Computed values

Calculations on WMo3Se2Te6 (Imm2, no. 44) with rVV10 yield a heat of formation of -0.22 eV per atom.

Calculations on AgPdSn2 (P-3m1, no. 164) with r2SCAN yield a heat of formation of -0.21 eV per atom.

With r2SCAN+rVV10, we obtain for Cs4BiSbCl12 (R-3m, no. 166) a heat of formation of -1.70 eV per atom.

With r2SCAN+rVV10, we obtain for BiScBr6 (R-3, no. 148) a heat of formation of -1.33 eV per atom.

With r2SCAN+D4, we obtain for YNbSe2Br5 (F222, no. 22) a heat of formation of -1.43 eV per atom.

With r2SCAN, we obtain for ThRhAl (P-62m, no. 189) a heat of formation of -0.95 eV per atom.

Calculations on Li2BeSbH (P3m1) with HSE06 yield a heat of formation of -0.33 eV per atom.

With r2SCAN+rVV10, we obtain for SrAsBr (P21/m, no. 11) a heat of formation of -1.70 eV per atom.

With r2SCAN, we obtain for Ti3B4 (Immm, no. 71) a heat of formation of -0.99 eV per atom.

Calculations on Y3SnN (Pm-3m, no. 221) with r2SCAN yield a heat of formation of -1.20 eV per atom.

Calculations on Cs2AgNiF6 (I4/mmm, no. 139) with r2SCAN+U yield a heat of formation of -2.35 eV per atom.

Calculations on Li2CO3 (Imm2, no. 44) with r2SCAN+rVV10 yield a heat of formation of -2.04 eV per atom. In the lab, Li2CO3 (C2/c) shows a formation enthalpy of -1200 kJ/mol (thermochemical compilation).